{"formula": "Cu2InO4", "sg": "I41/a", "xc": "DFT (r2SCAN)", "calculated least direct gap [eV]": 0.40}
{"formula": "TbCuB5O10", "sg": "Ibam", "xc": "hybrid DFT (HSE06)", "remark": "4f levels left out", "calculated least direct gap [eV]": 4.64}
{"formula": "NiBr2", "sg": "R-3m", "observed": "band gap = 3.5 eV (single crystal, 100 K, photoconductivity)", "xc": "hybrid DFT (HSE06)", "calculated least direct gap [eV]": 3.51}
{"formula": "LiSr2CuN2", "sg": "No. 136", "xc": "hybrid DFT (HSE06)", "calculated least direct gap [eV]": 1.32, "calculated band gap with spin-orbit coupling [eV]": 1.32}
{"formula": "RbNaPdF6", "sg": "No. 149", "xc": "hybrid DFT (HSE06)", "calculated least direct gap [eV]": 4.71, "calculated band gap with spin-orbit coupling [eV]": 4.64}
{"formula": "CsAlP2Se6S", "sg": "No. 5", "xc": "hybrid DFT (HSE06)", "calculated least direct gap [eV]": 2.53, "calculated band gap with spin-orbit coupling [eV]": 2.50}
{"formula": "RbNaInF5", "sg": "C2/c", "xc": "hybrid DFT (HSE06)", "calculated least direct gap [eV]": 7.25, "calculated band gap with spin-orbit coupling [eV]": 7.19}
{"formula": "K2HoPuO6", "sg": "No. 225", "xc": "hybrid DFT (HSE06)", "remark": "4f levels left out", "calculated least direct gap [eV]": 3.18}